Calculated properties

r2SCAN meta-GGA run on troilite (FeS) (space group P-62c) finished: magnetic moment = 0.00 μB per atom
the free ion's multiplets run on Dy2O2(CN2) (space group P-3m1) finished: free f ion's effective moment at 300 K = 10.6 μB
r2SCAN meta-GGA run on Zr3CoZn (space group P4mm), no spin finished: theoretical band gap = 0.00 eV
r²SCAN+rVV10 with HSE06 band edges run on IrO2(110)–ZrS2 monolayer interface (remark: this method failed a lab check: a barrier's change between two contacts, against spectra) finished: electron barrier = 0.853 eV, hole barrier = 1.13 eV
r²SCAN+rVV10 run on indium monotelluride (space group P-6m2), at 300 K finished: median free path (heat carriers) = 92 nm, median speed (heat carriers) = 1.4 km/s, median lifetime (heat carriers) = 50 ps
r2SCAN meta-GGA run on Ti2Mn2Fe2GeSi (space group P-4m2) finished: absorption of a small sphere in water (400 to 700 nm) = 12 μm²/μm³, absorption of a small sphere in water (700 to 1350 nm) = 4.4 μm²/μm³
r2SCAN meta-GGA run on CuZn2TeO6 (space group P21/c) finished: elastic constant (C46) = 20.9 GPa
r2SCAN meta-GGA run on NbRh (space group P4/mmm), +2.4% shear strain between [100] and [001] finished: density of states within about 0.2 eV of the Fermi level = 0.788 states/eV per atom, mean Fermi velocity = 6.280 10⁵ m/s, energy relative to the unstrained cell = 2.979 meV/atom, shear stress = 2.540 GPa
optB88-vdW run on SnSSe (space group I2_12_12_1) (remark: doubtful: it relaxed to a cell whose proportions differ from the given one's by over 8%) finished: formation energy = -0.33 eV per atom
mTASK run on Cs2HOCl (space group P2_1/m) (remark: doubtful) finished: hole mass (harmonic mean over directions) = 5.775 m_e
r2SCAN meta-GGA run on Hf2TiS4Se2, neutral S vacancy (next to 3 Hf) in a sheet, 27-atom cell, from the pure elements finished: formation energy = 3.10 eV
Boltzmann equation in r²SCAN run on LuGaO3 (space group P63cm), temperature: 300 finished: mean lattice thermal conductivity at 300 K by the Boltzmann equation in r2SCAN = 15.23 W/(m K), lattice thermal conductivity in r2SCAN at 300 K in the worst direction = 14.2 W/(m K), ratio of the best direction's lattice thermal conductivity to the worst's at 300 K by the Boltzmann equation in r2SCAN = 1.21, mean width of the phonons, as a share of their frequency, at 300 K by the Boltzmann equation in r2SCAN = 1.86 %, share of the lattice thermal conductivity that is tunnelling between modes at 300 K by the Boltzmann equation in r2SCAN = 4.08 %
r²SCAN+rVV10 run on BeSiSb2 (space group I-42d), (110) surface, outermost layer Sb, subsurface BeSi, from the bulk band edges finished: surface electron affinity = 4.24 eV
r2SCAN meta-GGA run on D019 Mn3Ge finished: magnetic moment = 2.60 μB per atom; vs observed: Mn3Ge (D0_22, I4/mmm): saturation moment per atom = 0.23 μB (298 K, composition Mn3.4Ge)
r2SCAN meta-GGA run on Mg3InN (space group Pm-3m) (remark: metallic, and in good metals electrons carry most of the heat) finished: bulk over shear modulus = 1.51, longitudinal sound speed = 5.97 km/s, transverse sound speed = 3.54 km/s, mean sound speed = 3.92 km/s, Debye temperature = 458 K, minimum lattice thermal conductivity = 1.1 W/(m K)
r2SCAN meta-GGA run on MgRhPdGe (space group F-43m) finished: mean Bader charge (Mg) = 1.62 e, mean Bader charge (Rh) = -0.95 e, mean Bader charge (Pd) = -0.78 e, mean Bader charge (Ge) = 0.11 e
DFT-LDA run on diyttrium carbide, (10-11) surface slab, about 9 Å thick finished: work function = 2.90 eV
r2SCAN meta-GGA run on K4LiSn2N3 (space group P212121) finished: density = 2.67 g/cm³, energy above competing phases = 46 meV/atom, cohesive energy = 2.83 eV/atom
r2SCAN meta-GGA run on YAuIn (space group P63/mmc) finished: nearest neighbours (Y–Au) = 2.91 Å, nearest neighbours (In–In) = 3.11 Å
r2SCAN meta-GGA run on RbMgSbI6 (space group P312), at 6 GPa finished: change in volume = -22.92 %
r2SCAN meta-GGA run on Sc3ZrN4 (space group Cmmm) finished: mean phonon frequency (Sc) = 282 cm-1, mean phonon frequency (Zr) = 217 cm-1, mean phonon frequency (N) = 487 cm-1
r2SCAN meta-GGA run on NaPbB5O9 (space group P2_1/c), electron self-trapping finished: trapping energy = 0.92 eV, level below conduction band = 2.46 eV, distortion energy = 1.54 eV, hopping barrier = 0.33 eV
r²SCAN with HSE06 band edges run on SrAl2O4 (space group P21), Mg on Al's site, site 2a at 0.29 0.66 0.81 finished: transition level above valence band (0/-1) = 1.39 eV, transition level below conduction band (0/-1) = 4.56 eV
r2SCAN meta-GGA run on Li3Nd2PmSe6 (space group C2/m) finished: mean Bader charge (Li) = 0.91 e, mean Bader charge (Nd) = 1.87 e, mean Bader charge (Pm) = 1.87 e, mean Bader charge (Se) = -1.39 e
r2SCAN meta-GGA run on FeGa (space group Pm-3m) finished: volume = 12.7 Å³ per atom; vs observed: FeGa (R-3m): volume = 13.33 Å³/atom (diffraction)
r²SCANh run on TlZn7Be6PS13 (space group R3) finished: magnetic moment = 0.00 μB per atom
r²SCAN+rVV10 run on Er4OsBr4 (space group C2/c) (remark: 4f levels left out) finished: energy above hull = 0.0 meV/atom, density = 7.99 g/cm³, formation energy with spin-orbit coupling = -1.483 eV/atom
r²SCAN+rVV10 run on IrTe2Cl (space group R3m) finished: theoretical band gap = 0.69 eV
r²SCAN with HSE06 band edges run on SrP3 (space group C2/m), N on P's site, site 8j at 0.15 0.25 0.99, in the growth that favours it most finished: formation energy with Fermi level at valence band top (charge +2) = 2.14 eV, formation energy with Fermi level at valence band top (charge +1) = 1.75 eV, formation energy with Fermi level at valence band top (charge 0) = 1.58 eV, formation energy with Fermi level at valence band top (charge -1) = 3.26 eV, formation energy with Fermi level at valence band top (charge -2) = 4.26 eV
DFT (PBEsol) run on FeSi-type chromium monosilicide finished: spin moment of Cr = 0.00 μB
PET-OMAD-S (machine-learned potential) run on K3LaY2Te6 (space group C2/m) finished: bulk modulus = 28 GPa
r2SCAN meta-GGA run on NaCl-type barium polonide finished: formation energy = -1.89 eV per atom